{"formula": "Ca3Cu5Si5Y6", "sg": "P-6m2, No. 187", "case": "element: Ca", "xc": "a learned potential, harmonic, on a structure that the potential relaxed and DFT didn't", "first phononic band gap edge ratio from a machine-learned interatomic potential (upper/lower, 1 when there is no gap)": 1.37, "MLIP zero-point energy E_ZPE [meV/atom]": 32.2, "harmonic lattice entropy at 298 K from ML force field phonons [J/(mol K)]": 636, "average vibrational frequency of Ca from a machine-learning potential [cm⁻¹]": 107}
{"formula": "wurtzite BP", "experimental value": "BP (F-43m): heat capacity = 29.6 J/(mol K) (300 K)", "xc": "PBEsol, quasi-harmonic to first order, at constant pressure", "isobaric heat capacity Cp at 300 K (PBEsol) [J/(mol K)]": 29.6}
{"formula": "LiMoZn6", "sg": "Fm-3m, No. 225", "xc": "PBEsol, quasi-harmonic to first order, at constant pressure, with the electrons' part, if any", "isobaric heat capacity Cp at 300 K (PBEsol) [J/(mol K)]": 191.2}
{"formula": "GaNaTe2", "sg": "I4/mcm, No. 140", "case": "element: Na", "xc": "a learned potential, harmonic, on a structure that the potential relaxed and DFT didn't", "first phononic band gap edge ratio from a machine-learned interatomic potential (upper/lower, 1 when there is no gap)": 1.04, "MLIP zero-point energy E_ZPE [meV/atom]": 21.5, "harmonic lattice entropy at 298 K from ML force field phonons [J/(mol K)]": 172.8, "average vibrational frequency of Na from a machine-learning potential [cm⁻¹]": 105, "MLIP-predicted per-axis RMS thermal displacement of Na atoms at 298 K [Å]": 0.199}
{"formula": "C2Hf2NTi", "sg": "P-3m1, No. 164", "xc": "DFT (PBEsol)", "standard entropy at 298.15 K [J/(mol K)]": 106.62}
{"formula": "BNaO2", "sg": "R-3c, No. 167", "case": "element: Na", "experimental value": "heat capacity = 65.96 J/(mol K) (298.15 K)", "xc": "r2SCAN, harmonic, at constant volume", "harmonic vibrational heat capacity at 298 K calculated with r2SCAN [J/(mol K)]": 64.4}
{"formula": "HoIn6Na", "sg": "P4/mmm, No. 123", "xc": "a learned potential, quasi-harmonic to first order, at constant pressure, on a structure that the potential relaxed and DFT didn't", "constant-pressure heat capacity at 300 K from a machine-learning potential [J/(mol K)]": 205.6}
{"formula": "ordered Mg0.4Hg0.4Cd0.2Pd", "sg": "P4/mmm, No. 123", "xc": "PBEsol, quasi-harmonic to first order, at constant pressure, with the electrons' part, if any", "isobaric heat capacity Cp at 300 K (PBEsol) [J/(mol K)]": 49.6}
{"formula": "KS3Ta", "sg": "Cc, No. 9", "case": "element: K", "xc": "PBEsol, harmonic, at constant volume", "isochoric heat capacity at T = 298 K from harmonic lattice dynamics (DFT-PBEsol) [J/(mol K)]": 114.0}
{"formula": "Co2O6V", "sg": "P42/mnm, No. 136", "case": "double counting: following, kelvin: 600", "xc": "PBEsol+DMFT at 600 K", "magnetic-ion character at the poorer band edge in DMFT, set to 0 if gapless or if a wide band determines the gap [%]": 0.0, "electronic heat capacity coefficient by DMFT [mJ/(mol K²)]": 24.3}
{"formula": "CsCl-type AlNi", "experimental value": "linear thermal expansion coefficient = 14.8 10⁻⁶/K (mean up to 800 C), heat capacity = 45.9 J/(mol K) (300 K), standard entropy = 54.1 J/(mol K) (cubic, 298 K)", "xc": "DFT (PBEsol)", "directionally averaged linear coefficient of thermal expansion (CTE) at 300 K [×10⁻⁶ K⁻¹]": 11.75, "Grüneisen parameter at 300 K": 1.920, "heat capacity at 300 K under constant pressure [J/(mol K)]": 45.90, "standard entropy at 298.15 K [J/(mol K)]": 51.36}
{"formula": "CaO", "case": "under an applied pressure of 12 GPa", "experimental value": "CaO (Fm-3m) at ambient pressure: standard entropy = 38 J/(mol K) (298 K); CaO (NaCl type, Fm-3m) at ambient pressure: linear thermal expansion coefficient = 12.9 10⁻⁶/K; CaO (lime, Fm-3m) at ambient pressure: Grüneisen parameter = 1.19 (298 K), heat capacity = 42.8 J/(mol K) (298 K)", "xc": "PET-OMAD-S (machine-learned potential)", "directionally averaged linear coefficient of thermal expansion (CTE) at 300 K [×10⁻⁶ K⁻¹]": 7.627, "Grüneisen parameter at 300 K": 1.334, "heat capacity at 300 K under constant pressure [J/(mol K)]": 40.96, "standard entropy at 298.15 K [J/(mol K)]": 36.06}
{"formula": "BeF12Na24Te7", "sg": "Amm2, No. 38", "xc": "r2SCAN, quasi-harmonic to first order, at constant pressure, with the electrons' part, if any", "Cp(300 K) from r2SCAN [J/(mol K)]": 1060}
{"formula": "FPSrZn", "sg": "P4/nmm, No. 129", "case": "element: Zn", "xc": "PBEsol, harmonic", "ω_upper/ω_lower for the first phonon band gap (PBEsol, 1 if none)": 1.09, "ZPE (PBEsol) [meV/atom]": 35.5, "vibrational entropy at 298 K (PBEsol) [J/(mol K)]": 123.2, "isochoric heat capacity at T = 298 K from harmonic lattice dynamics (DFT-PBEsol) [J/(mol K)]": 92.0, "average Zn vibrational frequency (PBEsol) [cm⁻¹]": 137, "PBEsol rms displacement of Zn along one axis at 298 K [Å]": 0.099}
{"formula": "Na", "sg": "Im-3m, No. 229", "experimental value": "linear thermal expansion coefficient = 72 10⁻⁶/K (295 K), Grüneisen parameter = 1.3, heat capacity = 28.2 J/(mol K) (300 K), standard entropy = 51.3 J/(mol K) (bcc, 298 K)", "xc": "PET-OMAD-S (machine-learned potential)", "remark": "doubtful", "directionally averaged linear coefficient of thermal expansion (CTE) at 300 K [×10⁻⁶ K⁻¹]": 57.95, "Grüneisen parameter at 300 K": 1.238, "heat capacity at 300 K under constant pressure [J/(mol K)]": 26.13, "standard entropy at 298.15 K [J/(mol K)]": 49.00}
{"formula": "D022 Al3Ti", "experimental value": "linear thermal expansion coefficient = 14 10⁻⁶/K, linear thermal expansion coefficient = 10.65 10⁻⁶/K (293 to 1143 K), heat capacity = 90.48 J/(mol K) (powder, 298.15 K, adiabatic calorimetry)", "xc": "PET-OMAD-S (machine-learned potential)", "lowest optical phonon frequency at Γ (imaginary shown as negative) [cm⁻¹]": 200.6, "directionally averaged linear coefficient of thermal expansion (CTE) at 300 K [×10⁻⁶ K⁻¹]": 13.33, "CTE perpendicular to c at 300 K [×10⁻⁶ K⁻¹]": 12.20, "αc at 300 K [×10⁻⁶ K⁻¹]": 15.59, "Grüneisen parameter at 300 K": 1.708, "heat capacity at 300 K under constant pressure [J/(mol K)]": 89.96}
{"formula": "Au2Pb3Tl", "sg": "P-4m2, No. 115", "xc": "PBEsol, harmonic", "ω_upper/ω_lower for the first phonon band gap (PBEsol, 1 if none)": 1, "ZPE (PBEsol) [meV/atom]": 12.0, "vibrational entropy at 298 K (PBEsol) [J/(mol K)]": 342.0}
{"formula": "AuLuSi", "sg": "P-6m2, No. 187", "case": "element: Au", "xc": "PBEsol, harmonic", "ω_upper/ω_lower for the first phonon band gap (PBEsol, 1 if none)": 1.22, "ZPE (PBEsol) [meV/atom]": 29.4, "vibrational entropy at 298 K (PBEsol) [J/(mol K)]": 112.2, "average Au vibrational frequency (PBEsol) [cm⁻¹]": 96, "average force constant of the Au atoms from DFT-PBEsol [N/m]": 128, "PBEsol rms displacement of Au along one axis at 0 K [Å]": 0.0321}
{"formula": "TbTl", "sg": "P4/mmm", "xc": "PBEsol, quasi-harmonic to first order, at constant pressure, with the electrons' part, if any", "isobaric heat capacity Cp at 300 K (PBEsol) [J/(mol K)]": 51.8}
{"formula": "Pt3Rb2Se4", "sg": "Fmmm, No. 69", "xc": "PBEsol, quasi-harmonic to first order, at constant pressure, with the electrons' part, if any", "isobaric heat capacity Cp at 300 K (PBEsol) [J/(mol K)]": 220.5}
{"formula": "dolomite-type B2BaO6Ti", "sg": "R-3, No. 148", "xc": "PBEsol, harmonic, at constant volume", "isochoric heat capacity at T = 298 K from harmonic lattice dynamics (DFT-PBEsol) [J/(mol K)]": 163}
{"formula": "Ru2Si2Y", "sg": "I4/mmm, No. 139", "xc": "DFT (PBEsol)", "lowest optical phonon frequency at Γ (imaginary shown as negative) [cm⁻¹]": 142.3, "directionally averaged linear coefficient of thermal expansion (CTE) at 300 K [×10⁻⁶ K⁻¹]": 6.635, "Grüneisen parameter at 300 K": 1.433, "heat capacity at 300 K under constant pressure [J/(mol K)]": 112.20, "standard entropy at 298.15 K [J/(mol K)]": 132.25}
{"formula": "zinc-blende SZn", "sg": "F-43m, No. 216", "experimental value": "linear thermal expansion coefficient = 6.6 10⁻⁶/K (zinc blende, 298 K), Grüneisen parameter = -0.14 (zincblende, low-temperature limit, from thermal expansion), heat capacity = 45.8 J/(mol K) (cubic, 300 K), standard entropy = 58 J/(mol K) (cubic (α))", "xc": "DFT (PBEsol)", "directionally averaged linear coefficient of thermal expansion (CTE) at 300 K [×10⁻⁶ K⁻¹]": 6.710, "Grüneisen parameter at 300 K": 0.824, "heat capacity at 300 K under constant pressure [J/(mol K)]": 45.18, "standard entropy at 298.15 K [J/(mol K)]": 58.56}
{"formula": "diamond-cubic Ge", "sg": "Fd-3m", "experimental value": "linear thermal expansion coefficient = 5.7 10⁻⁶/K (cubic), Grüneisen parameter = 0.72 (at normal volume (V/V0 = 1)), heat capacity = 5.58 cal/(mol K) (298.15 K), standard entropy = 31.09 J/(mol K) (298.15 K, evaluated compilation)", "xc": "DFT (PBEsol)", "directionally averaged linear coefficient of thermal expansion (CTE) at 300 K [×10⁻⁶ K⁻¹]": 6.012, "Grüneisen parameter at 300 K": 0.722, "heat capacity at 300 K under constant pressure [J/(mol K)]": 23.23, "standard entropy at 298.15 K [J/(mol K)]": 32.52}
{"formula": "ordered Mg0.5Cd0.5GeO3", "sg": "R3, No. 146", "xc": "PET-OMAD-S (machine-learned potential)", "directionally averaged linear coefficient of thermal expansion (CTE) at 300 K [×10⁻⁶ K⁻¹]": 7.988, "Grüneisen parameter at 300 K": 1.296, "heat capacity at 300 K under constant pressure [J/(mol K)]": 94.45, "standard entropy at 298.15 K [J/(mol K)]": 86.45}
{"formula": "Ba8Cs2Te9", "sg": "R-3m, No. 166", "xc": "PET-MAD, harmonic (on a structure that the potential relaxed and DFT didn't)", "first phononic band gap edge ratio from a machine-learned interatomic potential (upper/lower, 1 when there is no gap)": 1, "MLIP zero-point energy E_ZPE [meV/atom]": 14.1, "harmonic lattice entropy at 298 K from ML force field phonons [J/(mol K)]": 980, "MLIP harmonic CV(298 K) [J/(mol K)]": 467}
{"formula": "BaCd2P2", "sg": "P-3m1", "xc": "PET-OMAD-S (machine-learned potential)", "standard entropy at 298.15 K [J/(mol K)]": 191.05}
{"formula": "CsPaSe3", "sg": "Pm-3m", "case": "element: Cs", "xc": "PBEsol, harmonic, at constant volume", "isochoric heat capacity at T = 298 K from harmonic lattice dynamics (DFT-PBEsol) [J/(mol K)]": 121.5}
{"formula": "Zr5ZnSn3", "sg": "P63/mcm", "xc": "PBEsol, quasi-harmonic to first order, at constant pressure, with the electrons' part, if any", "isobaric heat capacity Cp at 300 K (PBEsol) [J/(mol K)]": 221.4}
{"formula": "NbZn3Zr4", "sg": "Im-3m, No. 229", "xc": "a learned potential, quasi-harmonic to first order, at constant pressure, on a structure that the potential relaxed and DFT didn't", "constant-pressure heat capacity at 300 K from a machine-learning potential [J/(mol K)]": 193.6}
{"formula": "Cu3Sb4Y3", "sg": "I-43d, No. 220", "xc": "self-consistent phonons (a learned potential corrected by r2SCAN, on DFT's structure as the potential relaxed it when warm)", "lowest temperature of dynamical stability from SCPH with an r2SCAN-corrected MLIP [K]": 0.0, "static-limit frequency of the lowest-lying mode that doubles the unit cell, from SCPH at 600 K with a machine-learned potential corrected to the r2SCAN level [cm⁻¹]": 53, "static ω(Γ) of the lowest optical branch at T = 600 K (SCPH, ML potential corrected to r2SCAN) [cm⁻¹]": 72, "lowest static phonon frequency in the supercell at 600 K (SCPH, r2SCAN-corrected potential) [cm⁻¹]": 41, "SCPH phonon entropy Sph(600 K) from an ML potential with an r²SCAN correction [J/(mol K)]": 552, "SCPH lattice vibrational free energy at 600 K (r2SCAN-corrected machine-learned force field) [meV/atom]": -186.4}
{"formula": "LaPtSb", "sg": "P63mc, No. 186", "case": "element: Sb", "xc": "PBEsol, harmonic, at constant volume", "isochoric heat capacity at T = 298 K from harmonic lattice dynamics (DFT-PBEsol) [J/(mol K)]": 72.9}